Calculated properties

compound; space group; case; method; remark; result; measured
CaMg3; Fm-3m; -; PET-OMAD-S (machine-learned potential); -; "lowest ω_opt(Γ) (< 0 if imaginary) 168.7 cm⁻¹; isotropically averaged linear thermal expansion coefficient (TEC) at 300 K 26.71 ×10⁻⁶ K⁻¹; Grüneisen γ(300 K) 1.556; heat capacity at 300 K under constant pressure 98.16 J/(mol K); entropy at 298.15 K 137.16 J/(mol K)"; -
CaIrSi2Tc; I-4m2; -; DFT-r2SCAN; -; "E_above_hull 0.0 meV/atom; cohesive energy of the solid 5.76 eV atom⁻¹; total DOS at the Fermi energy 0.30 per eV per atom; γ_bare 3.60 mJ/(mol K²); volumetric mass density 7.49 g/cm^3; SOC-corrected formation energy -0.789 eV atom⁻¹"; -
BaAg2Sn2; I4/mmm; -; DFT-r2SCAN; -; "volume V at T = 300 K 27.49 Å^3/atom; mass density at 300 K 7.13 g/cm^3; bulk modulus without zero-point or thermal effects 54 GPa; K(T = 0 K) 53 GPa; K(T = 300 K) 50 GPa; heat capacity at constant pressure (T = 300 K) 127.0 J/(mol K)"; volume = 26.26 Å³/atom (diffraction), density = 7.47 g/cm³ (ThCr2Si2 type, X-ray density, X-ray diffraction)
In9LaY2; P4/mmm; -; DFT-r2SCAN; -; "E_above_hull 2 meV/atom; cohesive energy of the solid 3.36 eV atom⁻¹; total DOS at the Fermi energy 0.46 per eV per atom; γ_bare 13.0 mJ/(mol K²); volumetric mass density 7.36 g/cm^3"; -
V5S4Se6; P3m1; -; PBEsol+DMFT; -; Sommerfeld coefficient γ 45.13 mJ/(mol K²); -
HfV4Mn5; P4/mmm; -; DFT-r2SCAN; -; "E_above_hull 28 meV/atom; cohesive energy of the solid 4.30 eV atom⁻¹; total DOS at the Fermi energy 0.64 per eV per atom; γ_bare 15.1 mJ/(mol K²); volumetric mass density 7.65 g/cm^3; SOC-corrected formation energy -0.187 eV atom⁻¹"; -
strontium molybdate(IV) (SrMoO3); Imma; +6.75% shear strain between [100] and [001]; PBEsol+DMFT; -; Sommerfeld coefficient γ 8.515 mJ/(mol K²); SrMoO3 (Imma): Sommerfeld coefficient = 7.9 mJ/(mol K²) (roughly, from the heat capacity, on single crystals)
Ag4Nb; I4/m; -3% biaxial strain in the (001) plane; PBEsol+DMFT; -; Sommerfeld coefficient γ 13.640 mJ/(mol K²); -
glassy Ge39Se53S8; -; -; r2SCAN+rVV10; a learned potential made the glass; "S_vib(300 K) 4.64 k_B per atom; zero-point energy per atom 29.3 meV/atom"; -
Na4NiO3Pb; P4/mmm; double counting: following, bands: pbesol, kelvin: 600; PBEsol+DMFT at 600 K; -; "relative DMFT spectral weight of the magnetic ions at the poorer gap edge (taken as 0 for no gap or a gap set by a wide band) 0.00 %; electronic heat capacity coefficient by DMFT 2.7 mJ/(mol K²)"; -
Cr2IO4P; P21/c; -; r2SCAN+U; -; "vibrational contribution to the entropy at 50 K 17.6 J/(mol K); vibrational contribution to the entropy at 100 K 54.4 J/(mol K); vibrational contribution to the entropy at 200 K 120.8 J/(mol K); vibrational contribution to the entropy at 298 K 173.6 J/(mol K); vibrational contribution to the entropy at 600 K 288.0 J/(mol K); vibrational contribution to the entropy at 1000 K 382.4 J/(mol K)"; -
TaW7; P4/mmm; -; DFT-r2SCAN; -; "specific heat capacity at 300 K 0.131 J/(g K); electronic contribution to the heat capacity 2.4 J/(mol K)"; -
Au2In2Sr; I4/mmm; -; DFT-r2SCAN; -; "E_above_hull 16 meV/atom; cohesive energy of the solid 3.31 eV atom⁻¹; total DOS at the Fermi energy 0.48 per eV per atom; γ_bare 5.65 mJ/(mol K²); volumetric mass density 9.50 g/cm^3; SOC-corrected formation energy -0.640 eV atom⁻¹"; -
AgCoCu; C2/m; -; PBEsol+DMFT; -; Sommerfeld coefficient γ 40.83 mJ/(mol K²); -
GaZrMoO6; P42nm; -; r2SCAN+U; -; "vibrational contribution to the entropy at 50 K 8.1 J/(mol K); vibrational contribution to the entropy at 100 K 35.1 J/(mol K); vibrational contribution to the entropy at 200 K 102.6 J/(mol K); vibrational contribution to the entropy at 298 K 162.9 J/(mol K); vibrational contribution to the entropy at 600 K 297.0 J/(mol K); vibrational contribution to the entropy at 1000 K 405.9 J/(mol K)"; -
Ge4Mg3Sr2Zn; P-4m2; -; DFT-r2SCAN; -; "E_above_hull 73 meV/atom; cohesive energy of the solid 3.01 eV atom⁻¹; total DOS at the Fermi energy 0.19 per eV per atom; γ_bare 4.5 mJ/(mol K²); volumetric mass density 4.45 g/cm^3"; -
In3CrF6; R-3; -; r2SCAN+U; -; "Cv(50 K) 86 J/(mol K); Cv(100 K) 143 J/(mol K); Cv(200 K) 201 J/(mol K); Cv(298 K) 223 J/(mol K); Cv(600 K) 242 J/(mol K); Cv(1000 K) 247 J/(mol K)"; -
BaNiSn3; Pmn21; -; DFT-r2SCAN; -; "E_above_hull 96 meV/atom; cohesive energy of the solid 3.70 eV atom⁻¹; total DOS at the Fermi energy 0.28 per eV per atom; γ_bare 3.25 mJ/(mol K²); volumetric mass density 6.73 g/cm^3; SOC-corrected formation energy -0.406 eV atom⁻¹"; -
Mo2NiRh9; P-1; -; DFT-r2SCAN; -; "E_above_hull 84 meV/atom; cohesive energy of the solid 5.51 eV atom⁻¹; total DOS at the Fermi energy 1.04 per eV per atom; γ_bare 29.4 mJ/(mol K²); volumetric mass density 11.84 g/cm^3"; -
germanium disulfide (GeS2); I-42d; -; DFT-r2SCAN; -; "Cv(50 K) 18.0 J/(mol K); Cv(100 K) 36.6 J/(mol K); Cv(200 K) 57.3 J/(mol K); Cv(298 K) 65.7 J/(mol K); Cv(600 K) 72.3 J/(mol K); Cv(1000 K) 73.8 J/(mol K)"; GeS2 (phase not stated): heat capacity = 15.702 cal/(mol K) (298 K)
LaPd2AsP; P4/nmm; -; DFT-r2SCAN; -; "E_above_hull 32 meV/atom; cohesive energy of the solid 4.71 eV atom⁻¹; total DOS at the Fermi energy 0.32 per eV per atom; γ_bare 3.85 mJ/(mol K²); volumetric mass density 8.08 g/cm^3"; -
AlNiP; P63/mmc; -; PBEsol+DMFT; -; Sommerfeld coefficient γ 3.072 mJ/(mol K²); -
CoNb; P4/mmm; -; PBEsol+DMFT; -; Sommerfeld coefficient γ 6.108 mJ/(mol K²); -
bixbyite lutetium oxide (Lu2O3); -; -; DFT-r2SCAN; -; "volume V at T = 300 K 14.02 Å^3/atom; mass density at 300 K 9.43 g/cm^3; bulk modulus without zero-point or thermal effects 164 GPa; K(T = 0 K) 160 GPa; K(T = 300 K) 158 GPa; heat capacity at constant pressure (T = 300 K) 102.0 J/(mol K)"; volume = 14.04 Å³/atom (diffraction), density = 9.41 g/cm³, bulk modulus = 161 GPa (powder, sonic resonance), heat capacity = 101.8 J/(mol K) (298.15 K)
AlGa7La2; P-4m2; -; DFT-r2SCAN; -; "E_above_hull 15 meV/atom; cohesive energy of the solid 3.68 eV atom⁻¹; total DOS at the Fermi energy 0.36 per eV per atom; γ_bare 8.6 mJ/(mol K²); volumetric mass density 6.45 g/cm^3"; -
Rb2HgCdSb2; P-6m2; -; r2SCAN+rVV10; -; "E_above_hull 6 meV/atom; cohesive energy of the solid 2.03 eV atom⁻¹; total DOS at the Fermi energy 0.017 per eV per atom; γ_bare 0.24 mJ/(mol K²); volumetric mass density 5.56 g/cm^3; SOC-corrected formation energy -0.490 eV atom⁻¹"; -
Cu2InF8; I422; -; DFT-r2SCAN; -; "E_above_hull 93 meV/atom; cohesive energy of the solid 3.60 eV atom⁻¹; total DOS at the Fermi energy 0.42 per eV per atom; γ_bare 10.9 mJ/(mol K²); volumetric mass density 4.84 g/cm^3"; -
BaGe2N5Nb; R3m; -; PET-MAD, harmonic, at constant volume, on a structure that the potential relaxed and DFT didn't; -; harmonic vibrational heat capacity at T = 298 K using a machine-learning force field (MLFF) 162.9 J/(mol K); -
DyTe2Tl; R-3m; -; r2SCAN+rVV10; -; "Cv(50 K) 63.6 J/(mol K); Cv(100 K) 87.6 J/(mol K); Cv(200 K) 96.4 J/(mol K); Cv(298 K) 98.4 J/(mol K); Cv(600 K) 99.2 J/(mol K); Cv(1000 K) 99.6 J/(mol K)"; -
AuBa2In3; Cm; -; DFT-r2SCAN; -; "E_above_hull 40 meV/atom; cohesive energy of the solid 3.10 eV atom⁻¹; total DOS at the Fermi energy 0.64 per eV per atom; γ_bare 9.00 mJ/(mol K²); volumetric mass density 7.26 g/cm^3; SOC-corrected formation energy -0.660 eV atom⁻¹"; -
Co8NiPd; Pmmm; 1 + 1 superlattice; PBEsol+DMFT; -; Sommerfeld coefficient γ 154.7 mJ/(mol K²); -
stoichiometric NiBi3; -; -; DFT-r2SCAN; -; "relative volume of formation -8.64 %; heat of formation 10.00 kJ/mol; energy above the convex hull of competing phases 10.00 kJ/mol; E 25.300 GPa; K 22.2 GPa; modulus of elasticity in shear 9.700 GPa"; -